## rock-salt rubidium iodide (Fm-3m, No. 225)
PBEsol results
a-axis length: 7.294 Å
D_calc: 3.635 g/cm³
mean nearest-neighbour (NN) spacing: 3.647 Å
mean interatomic distance between iodine and its 6 nearest neighbouring atoms: 3.647 Å
experiment: a = 7.34 Å (rock-salt, 298 K, powder X-ray diffraction), density 3.55 g/cm³ (NaCl type)

## rock-salt lithium iodide
PBEsol results
a-axis length: 5.901 Å
D_calc: 4.327 g/cm³
mean nearest-neighbour (NN) spacing: 2.950 Å
shortest center-to-vertex distance in the I coordination polyhedron: 2.950 Å
maximum distance from I to its first-shell neighbors: 2.950 Å
experiment: a = 6.05 Å (rock-salt), density 4.115 g/cm³ (NaCl structure)

## SiSn (P-6m2, No. 187), (0001) biaxial strain, ε = -0.8%
r2SCAN results
a-axis length: 4.198 Å
c-axis length: 7.013 Å
D_calc: 4.555 g/cm³
mean nearest-neighbour (NN) spacing: 2.477 Å
shortest center-to-vertex distance in the Si coordination polyhedron: 2.366 Å
maximum distance from Si to its first-shell neighbors: 2.588 Å

## Pb2Se2SnTe (I4/mmm, No. 139)
r2SCAN results
a-axis length: 4.417 Å
c-axis length: 18.72 Å
D_calc: 7.447 g/cm³
mean nearest-neighbour (NN) spacing: 3.078 Å

## KS2Y (R-3m, No. 166)
PBEsol results
a-axis length: 3.995 Å
c-axis length: 21.76 Å
D_calc: 3.183 g/cm³
mean nearest-neighbour (NN) spacing: 2.842 Å
mean interatomic distance between sulfur and its 3 nearest neighbouring atoms: 2.737 Å
experiment: a = 4.022, c = 21.856 Å (NaFeO2 type)

## cubic perovskite cesium calcium fluoride (Pm-3m, No. 221)
PBEsol results
a-axis length: 4.497 Å
D_calc: 4.201 g/cm³
mean nearest-neighbour (NN) spacing: 2.435 Å
shortest center-to-vertex distance in the Ca coordination polyhedron: 2.248 Å
maximum distance from Ca to its first-shell neighbors: 2.248 Å
experiment: a = 4.526 Å

## C3Si2W (P3m1, No. 156)
r2SCAN results
a-axis length: 3.095 Å
c-axis length: 8.090 Å
D_calc: 6.830 g/cm³
mean nearest-neighbour (NN) spacing: 1.910 Å

## LaCuO2 (C2/m)
r2SCAN results
a-axis length: 6.661 Å
b lattice parameter: 3.845 Å
c-axis length: 6.068 Å
D_calc: 5.383 g/cm³
mean nearest-neighbour (NN) spacing: 1.964 Å
mean interatomic distance between lanthanum and its 6 nearest neighbouring atoms: 2.443 Å

## Al2AsN (P3m1, No. 156)
PBE results
a-axis length: 3.552 Å
c-axis length: 5.977 Å
D_calc: 3.634 g/cm³
mean nearest-neighbour (NN) spacing: 2.063 Å
mean nearest-neighbour distance of Al: 2.001 Å

## half-Heusler NiSbSc (F-43m, No. 216), (111) biaxial strain, ε = +0.5%
PBEsol results
a-axis length: 6.049 Å
D_calc: 6.763 g/cm³
mean nearest-neighbour (NN) spacing: 2.608 Å
shortest center-to-vertex distance in the Sc coordination polyhedron: 2.607 Å
maximum distance from Sc to its first-shell neighbors: 2.624 Å
out-of-plane strain ε⊥ for the (111) orientation: -0.324 %
experiment: unstrained NiSbSc (F-43m): a = 6.07 Å (X-ray diffraction)

## CaTaFe4 (F-43m), Sc substituting for Ta, 1 in 4
PBEsol results
a-axis length: 6.902 Å
mean distance between the dopant and its 16 nearest neighbours: 2.922 Å
ΔV/V (per-atom volumes): 0.677 %

## FeO3SSc2 (P-6m2, No. 187), Se_S, substituted fraction x = 1/4
PBEsol results
a-axis length: 3.326 Å
c-axis length: 10.55 Å
mean distance between the dopant and its 6 nearest neighbours: 2.681 Å
ΔV/V (per-atom volumes): 1.034 %

## NaYF4 (R-3m)
LDA results
a-axis length: 3.822 Å
c-axis length: 18.23 Å
D_calc: 4.060 g/cm³
mean nearest-neighbour (NN) spacing: 2.210 Å
minimum distance between any two atoms: 2.108 Å
experiment: NaYF4 (β, fluorite structure, Fm-3m): density 3.87 g/cm³ (298 K)

## rock-salt strontium selenide
PBEsol results
a-axis length: 6.195 Å
D_calc: 4.653 g/cm³
mean nearest-neighbour (NN) spacing: 3.098 Å
shortest center-to-vertex distance in the Se coordination polyhedron: 3.098 Å
maximum distance from Se to its first-shell neighbors: 3.098 Å
experiment: a = 6.246 Å (rock salt), density 4.54 g/cm³

## L12 Pt3Sc
PBEsol results
a-axis length: 3.953 Å
D_calc: 16.95 g/cm³
mean nearest-neighbour (NN) spacing: 2.795 Å
shortest center-to-vertex distance in the Pt coordination polyhedron: 2.795 Å
maximum distance from Pt to its first-shell neighbors: 2.795 Å
experiment: a = 3.954 Å (Cu3Au type)

## C54 Al2Ru
PBEsol results
a-axis length: 4.702 Å
b lattice parameter: 7.976 Å
c-axis length: 8.772 Å
D_calc: 6.260 g/cm³
mean nearest-neighbour (NN) spacing: 2.567 Å
experiment: a = 4.715 Å (on the paper's own axes), density 6.206 g/cm³ (X-ray)

## antifluorite beryllium carbide
PBEsol results
a-axis length: 4.310 Å
D_calc: 2.492 g/cm³
mean nearest-neighbour (NN) spacing: 1.866 Å
experiment: a = 4.34 Å (CaF2 type), density 2.44 g/cm³ (given as specific gravity)

## Fe7Ni (Im-3m), Au substituting for Ni, 1 in 4
PBE results
a-axis length: 5.748 Å
mean distance between the dopant and its 8 nearest neighbours: 2.573 Å
ΔV/V (per-atom volumes): 2.379 %

## B2 cesium chloride
PBEsol results
a-axis length: 4.063 Å
D_calc: 4.168 g/cm³
mean nearest-neighbour (NN) spacing: 3.519 Å
mean interatomic distance between chlorine and its 8 nearest neighbouring atoms: 3.519 Å
experiment: a = 4.123 Å (CsCl type, 298 K), density 4 g/cm³

## Al2Ti (I4/mmm, No. 139)
PBEsol results
a-axis length: 2.859 Å
c-axis length: 11.66 Å
D_calc: 3.548 g/cm³
mean nearest-neighbour (NN) spacing: 2.782 Å
experiment: Al2Ti (I41/amd): density 3.512 g/cm³ (X-ray density)

## InTe (indium monotelluride) (Fm-3m, No. 225), (111) biaxial strain, ε = -2%
PBEsol results
a-axis length: 6.124 Å
D_calc: 7.020 g/cm³
mean nearest-neighbour (NN) spacing: 3.062 Å
shortest center-to-vertex distance in the In coordination polyhedron: 3.062 Å
maximum distance from In to its first-shell neighbors: 3.062 Å
out-of-plane strain ε⊥ for the (111) orientation: 2.246 %
experiment: unstrained InTe (cubic rocksalt, Fm-3m): a = 6.18 Å (300 K, powder X-ray diffraction); unstrained InTe (tetragonal, I4/mcm): density 6.29 g/cm³

## GaN2Y (P3m1, No. 156)
PBEsol results
a-axis length: 3.519 Å
c-axis length: 5.450 Å
D_calc: 5.302 g/cm³
mean nearest-neighbour (NN) spacing: 2.020 Å
shortest center-to-vertex distance in the Y coordination polyhedron: 2.155 Å
maximum distance from Y to its first-shell neighbors: 2.309 Å

## AlGaIn2Sb4 (P-42m, No. 111)
PBEsol results
a-axis length: 6.321 Å
c-axis length: 6.341 Å
D_calc: 5.332 g/cm³
mean nearest-neighbour (NN) spacing: 2.708 Å

## Ca2IP (R-3m, No. 166), P = 8 GPa
PBEsol results
a-axis length: 4.056 Å
c-axis length: 20.55 Å
D_calc: 4.050 g/cm³
mean nearest-neighbour (NN) spacing: 2.815 Å
shortest center-to-vertex distance in the I coordination polyhedron: 3.113 Å
maximum distance from I to its first-shell neighbors: 3.113 Å
experiment: Ca2IP (R-3m) at ambient pressure: a = 4.31 Å